L10 AuCu (under an applied pressure of 3 GPa) was studied in GGA-PBEsol, where its min. optical phonon freq. at Γ (imag. as negative) equals 159.2 cm^-1, its linear CTE α_avg (300 K) equals 12.54 ppm/°C, its mode-averaged Grüneisen parameter at T = 300 K equals 2.440, its constant-pressure heat capacity (Cp) at 300 K equals 49.78 J/(mol K) and its entropy at 298.15 K equals 78.50 J/(mol K). Experiment gives AuCu (phase not stated) at ambient pressure a standard entropy of 19.1 cal/(mol K) (298.15 K). Experiment gives Cu0.5Au0.5 (alloy, Fm-3m) at ambient pressure a heat capacity of 24.66 J/(mol K) (298.15 K, isothermal calorimetry). Experiment gives AuCu (ordered, face-centred tetragonal, P4/mmm) at ambient pressure a linear thermal expansion coefficient of 13.3 10⁻⁶/K (293 K).

Within PBEsol, harmonic, hexagonal Ti2SnAs (No. 187) (element: Sn) is found to have a PBEsol first phonon gap edge ratio (upper/lower, 1 if gapless) of 1.09, a ZPE (PBEsol) of 34.3 meV/atom, a harmonic lattice entropy at 298 K from PBEsol phonons of 125.2 J/(mol K), a harmonic C_v(298 K) from PBEsol of 92.4 J/(mol K), a Sn-projected mean phonon frequency from PBEsol of 115 cm^-1 and a single-axis r.m.s. vibration amplitude of tin at 298 K calculated with the PBEsol functional of 0.083 Å.

xenotime yttrium phosphate (YPO4) (No. 141) was studied in PET-OMAD-S (machine-learned potential), where its min. optical phonon freq. at Γ (imag. as negative) equals 110.0 cm^-1, its linear CTE α_avg (300 K) equals 4.645 ppm/°C, its basal-plane linear expansion coefficient α_⊥ at 300 K equals 4.215 ppm/°C, its α_c at 300 K equals 5.505 ppm/°C, its mode-averaged Grüneisen parameter at T = 300 K equals 0.822 and its constant-pressure heat capacity (Cp) at 300 K equals 101.22 J/(mol K). When YPO4 (I41/amd) is measured, the linear thermal expansion coefficient is 5.4 10⁻⁶/K (xenotime, high-temperature XRD), the linear thermal expansion coefficient is 5.9 10⁻⁶/K (zircon, along c, 293 to 793 K, high-temperature XRD) and the heat capacity is 99.24 J/(mol K) (298.15 K, experimental value quoted from Gavrichev et al. 2010).

monoclinic K2BaSnS4 (No. 8) was studied in a learned potential, harmonic, at constant volume, on a structure that the potential relaxed and DFT didn't, where its harmonic phonon heat capacity at 298 K calculated with a machine-learned potential equals 186.4 J/(mol K).

Within a learned potential, quasi-harmonic to first order, at constant pressure, on a structure that the potential relaxed and DFT didn't, hexagonal HfZr5 (No. 189) is found to have a heat capacity at constant pressure at 300 K by a learned potential of 145.2 J/(mol K).

Within PET-OMat, harmonic (on a structure that the potential relaxed and DFT didn't), triclinic NaFe4S4 (No. 1) (element: Fe) is found to have an edge ratio ν_high/ν_low of the lowest-lying vibrational band gap predicted by an ML potential (1 for a gapless spectrum) of 1.23, a zero-point vibrational energy (ZPVE) from a machine-learning interatomic potential of 48.1 meV/atom, a S_vib (298 K, MLIP) of 230.4 J/(mol K), a harmonic phonon heat capacity at 298 K calculated with a machine-learned potential of 193.5 J/(mol K) and a Fe-projected average phonon frequency ⟨ω⟩ (ML potential) of 253 cm^-1.

tetragonal TiTaCN (No. 123) was studied in GGA-PBEsol, where its min. optical phonon freq. at Γ (imag. as negative) equals 215.3 cm^-1, its linear CTE α_avg (300 K) equals 5.946 ppm/°C, its basal-plane linear expansion coefficient α_⊥ at 300 K equals 5.954 ppm/°C, its α_c at 300 K equals 5.931 ppm/°C, its mode-averaged Grüneisen parameter at T = 300 K equals 1.891 and its constant-pressure heat capacity (Cp) at 300 K equals 75.24 J/(mol K).

Within PBEsol, harmonic, trigonal SrMgBiH (No. 164) (element: Sr) is found to have a PBEsol first phonon gap edge ratio (upper/lower, 1 if gapless) of 1.46, a ZPE (PBEsol) of 52.1 meV/atom, a harmonic lattice entropy at 298 K from PBEsol phonons of 140.8 J/(mol K), a Sr-projected mean phonon frequency from PBEsol of 79 cm^-1, a mean force constant of Sr (PBEsol) of 40 N/m and a single-axis r.m.s. vibration amplitude of strontium at 0 K calculated with the PBEsol functional of 0.0552 Å.

layered LiCoO2 (R-3m) was studied in PET-OMAD-S (machine-learned potential), where its min. optical phonon freq. at Γ (imag. as negative) equals 245.7 cm^-1, its linear CTE α_avg (300 K) equals 12.67 ppm/°C, its basal-plane linear expansion coefficient α_⊥ at 300 K equals 9.526 ppm/°C, its α_c at 300 K equals 18.95 ppm/°C, its mode-averaged Grüneisen parameter at T = 300 K equals 1.501 and its constant-pressure heat capacity (Cp) at 300 K equals 73.48 J/(mol K). In the lab, it shows a linear thermal expansion coefficient of 13 10⁻⁶/K (polycrystal, 95% dense, 323 to 673 K, dilatometry) and a heat capacity of 71.56 J/(mol K) (298.15 K, adiabatic calorimetry).

Within PBEsol, harmonic, at constant volume, tetragonal CuBO2 (No. 122) is found to have a harmonic C_v(298 K) from PBEsol of 63.2 J/(mol K).

Within GGA-PBEsol, tetragonal CaIrSi3 (No. 107) is found to have a min. optical phonon freq. at Γ (imag. as negative) of 139.8 cm^-1, a linear CTE α_avg (300 K) of 9.265 ppm/°C, a mode-averaged Grüneisen parameter at T = 300 K of 1.504, a constant-pressure heat capacity (Cp) at 300 K of 114.10 J/(mol K) and an entropy at 298.15 K of 138.15 J/(mol K).

Y2LuB6 (R-3m) was studied in PET-OMAD-S (machine-learned potential), where its linear CTE α_avg (300 K) equals 11.08 ppm/°C, its mode-averaged Grüneisen parameter at T = 300 K equals 2.108, its constant-pressure heat capacity (Cp) at 300 K equals 165.87 J/(mol K) and its entropy at 298.15 K equals 150.03 J/(mol K).